Calculated properties

Na<sub>2</sub>NiH<sub>6</sub> (Fm-3m, #225); HSE06; high-frequency relative permittivity 3.14; n 1.77; birefringence δ 0.000; reflectance R (hν < E<sub>g</sub>) 0.078; electronic polarisability 8.65 Å³ per formula unit
M'-type lutetium tantalate; HSE06; high-frequency relative permittivity 4.15; n 2.04; birefringence δ 0.074; reflectance R (hν < E<sub>g</sub>) 0.117; electronic polarisability 8.73 Å³ per formula unit [measured: electronic permittivity = 4.18 (M'-type fergusonite, P2/a, ceramic, 300 K, infrared reflectivity fit)]
AlSiP<sub>3</sub> (Pnma, #62); HSE06; high-frequency relative permittivity 11.4; n 3.38; birefringence δ 0.125; reflectance R (hν < E<sub>g</sub>) 0.295; electronic polarisability 16.5 Å³ per formula unit
Ba3AgBiO6 (R-3c); r2SCAN; high-frequency relative permittivity 4.33; ionic dielectric constant 12.2; n 2.08; birefringence δ 0.099; reflectance R (hν < E<sub>g</sub>) 0.123; electronic polarisability 24.2 Å³ per formula unit